{"formula": "Zr₈In₄Zn₃Ga", "sg": "No. 139", "xc": "PET-OMat-S (machine-learned potential)", "B0 [GPa]": 93}
{"formula": "Sr₄GaSn₃", "sg": "No. 25", "xc": "DFT (r2SCAN)", "B0 [GPa]": 36}
{"formula": "L12 LuPt₃", "sg": "No. 221", "xc": "DFT (r2SCAN)", "B0 [GPa]": 202}
{"formula": "AgPt₅F₂₈", "sg": "No. 2", "xc": "DFT (r2SCAN)", "B0 [GPa]": 10}
{"formula": "baryte (BaSO₄)", "xc": "optB88-vdW", "B0 [GPa]": 60, "experiment": "bulk modulus 55 GPa (295 K, Voigt-Reuss-Hill average of measured elastic constants)"}
{"formula": "La8As5S3", "sg": "R-3m", "xc": "r²SCAN+rVV10", "B0 [GPa]": 77}
{"formula": "Y₃In₄", "sg": "No. 148", "xc": "DFT (r2SCAN)", "B0 [GPa]": 61}
{"formula": "TmMnGe", "sg": "No. 189", "xc": "DFT (r2SCAN)", "B0 [GPa]": 86}
{"formula": "Sr₂CdAsSb", "sg": "No. 36", "xc": "PET-OMat-S (machine-learned potential)", "B0 [GPa]": 35}
{"formula": "Sc₉Ga₃O₂", "sg": "No. 164", "xc": "DFT (r2SCAN)", "B0 [GPa]": 94}
{"formula": "NbRh3Al2", "sg": "P4/mmm", "xc": "SevenNet-0 (machine-learned potential)", "B0 [GPa]": 227}
{"formula": "Tb₂Fe₁₂P₇", "sg": "No. 6", "xc": "DFT (r2SCAN)", "B0 [GPa]": 124}